DFT results

Crystal  Space group  Theory  Formation energy from the elements [eV/atom]  measured
lithium barium titanium nitride (Li$_4$Ba$_3$Ti$_2$N$_6$)  Pnnm  r2SCANh  -1.00  -
cesium magnesium hydride (CsMgH$_3$)  P6$_3$/mmc  r2SCAN meta-GGA  -0.33  -
Mg3S2Se  P3m1  MACE-MPA-0+D3(BJ) (machine-learned potential)  -1.40  -
Cd$_2$ScSbO$_6$  R3  HSE06 hybrid DFT  -1.90  -
LiPF6  P21/c  r2SCAN+rVV10  -2.97  LiPF6 (R-3): formation enthalpy = -2296 kJ/mol (298.15 K)
SrThBr6  P-31c  r2SCAN+rVV10  -2.08  -
thallium strontium fluoride (Tl$_2$SrF$_4$)  P-3m1  r2SCAN meta-GGA  -2.87  -
TiSiP$_2$N$_6$  C2/c  r2SCAN meta-GGA  -0.89  -